Simulation summary

When hexagonal ThRuGaH2 (P6_3/mmc) is calculated with r2SCAN meta-GGA, the volume per atom is 13.6 Å³ per atom. When trigonal MgHgS2 (P3m1) (uniaxial strain ∥ [1-100]: +2.25%) is calculated with PET-OMAD-S (machine-learned potential), the volume per atom is 24.0 Å³ per atom. We ran DFT-LDA on tetragonal Cd3Hg2Se5 (I-4m2) and found that its volume per atom is 27.8 Å³ per atom. When orthorhombic Li2Ga3AlIn2 (Immm) is calculated with r2SCAN meta-GGA, the volume per atom is 18.7 Å³ per atom. We ran DFT (PBEsol) on rhombohedral KScIn2Br6 (R3) (R3 chemical order, 60% hetero-pairs) and found that its volume per atom is 34.8 Å³ per atom. We ran MS-B86bl on hexagonal Zr6PtSb2 (P-62m) ((11-20) biaxial strain, ε = +3.6%) and found that its volume per atom is 22.8 Å³ per atom. As measured, SrCN2 (R-3m) has a volume of 17.12 Å³/atom (293 K, diffraction). When β-strontium cyanamide is calculated with AM05, the volume per atom is 17.3 Å³ per atom. When cubic Sr3LaAu4 (Im-3m) is calculated with r2SCAN meta-GGA, the volume per atom is 27.2 Å³ per atom. We ran PET-OMat-S (machine-learned potential) on rhombohedral Ba2LaTaO6 (R-3) (at p = 6 GPa) and found that its volume per atom is 15.8 Å³ per atom. We ran r²SCAN+rVV10 on monoclinic HfZrPtTe6 (Cm) and found that its volume per atom is 29.7 Å³ per atom. Experiment gives CeBN2 (P-1) a volume of 12.31 Å³/atom (diffraction). When triclinic CeBN2 (P-1) is calculated with r2SCAN meta-GGA, the volume per atom is 12.3 Å³ per atom. We ran r2SCAN meta-GGA on orthorhombic CrFeP2 (Pmc2_1) and found that its volume per atom is 12.0 Å³ per atom. When tetragonal FeTi2O5F (I4_1md) is calculated with r²SCAN+U, the volume per atom is 11.7 Å³ per atom. We ran PET-OMat-S (machine-learned potential) on Mn4CuC2As (P-6m2) and found that its volume per atom is 11.2 Å³ per atom. When orthorhombic La2Co2S5 (Cmc2_1) is calculated with HSE06+D3, the volume per atom is 19.8 Å³ per atom. We ran BEEF-vdW on SnSi7C2Ge6 (R3m) and found that its volume per atom is 19.9 Å³ per atom. We ran r²SCAN+rVV10 on triclinic Ga5BiP4 (P1) and found that its volume per atom is 21.4 Å³ per atom. We ran MACE-MPA-0 (machine-learned potential) on cubic Ti6PtIn (Pm-3) (at p = 3 GPa) and found that its volume per atom is 16.4 Å³ per atom. When A15 Mo3Al (Pm-3n) is calculated with r2SCAN meta-GGA, the volume per atom is 15.2 Å³ per atom. When tetragonal Cr3CoNi12 (P4/mmm) is calculated with r2SCAN meta-GGA, the volume per atom is 10.9 Å³ per atom. When K2H2S (I4/mmm) is calculated with r2SCAN meta-GGA, the volume per atom is 20.5 Å³ per atom. When trigonal GaBNP (P3m1) (at p = 4 GPa) is calculated with DFT (PBEsol), the volume per atom is 11.4 Å³ per atom. We ran r2SCAN meta-GGA on a randomly substituted solid solution of Hf0.5Mn0.5B2 (P6/mmm) and found that its volume per atom is 9.2 Å³ per atom. We ran HSE06 hybrid DFT on triclinic RbHg (P-1) and found that its volume per atom is 45.8 Å³ per atom.